DFT results

Formula & Symmetry & System & Method & Remark & Average volume per atom [Å³ per atom] & observed \\
\hline
FeCoYSi2 & I-4m2 & - & PET-OMat-S (machine-learned potential) & - & 14.8 & - \\
AlIn5P6 & Pm & +1.5% biaxial strain in the (010) plane & DFT-PBEsol & - & 25.0 & - \\
V2NaSbO8 & C2/m & - & DFT-r2SCAN & - & 14.0 & - \\
NiFeNb6 & I4/mmm & - & DFT-r2SCAN & - & 16.4 & - \\
CaNi4Sn & F-43m & - & DFT-r2SCAN & - & 14.2 & - \\
AlTaK2O6 & I4/mmm & - & MACE-MPA-0 (machine-learned potential) & - & 12.5 & - \\
CoW4Nb5 & P4/mmm & -3% biaxial strain in the (100) plane & DFT-HSE06 & not the ground state; doubtful & 15.7 & - \\
SnSe3 & I4/mmm & - & r2SCAN+rVV10 & - & 24.4 & - \\
LiYZnP2 & P3m1 & - & DFT-r2SCAN & - & 18.5 & - \\
Zr2O2TeS & Cm & - & rev-vdW-DF2 & - & 18.3 & - \\
KCaMnBr5 & C2/c & - & r2SCAN+U+rVV10 & - & 33.8 & - \\
Ce2H2ICl3 & P3m1 & - & r2SCAN+rVV10 & - & 23.6 & - \\
A15 PtMo3 & Pm-3n & - & DFT-r2SCAN & - & 15.5 & volume = 15.50 Å³/atom (diffraction) \\
Al4N3As & Cm & - & DFT-r2SCAN & - & 13.0 & - \\
Rb2Co[B6O7(OH)6]2·4H2O & P-1 & - & r2SCAN+U & - & 9.4 & - \\
CsCl-type ruthenium monoaluminide & - & -0.75% biaxial strain in the (110) plane & vdW-DF3-opt2 & - & 13.2 & unstrained RuAl (Pm-3m): volume = 13.39 Å³/atom (diffraction) \\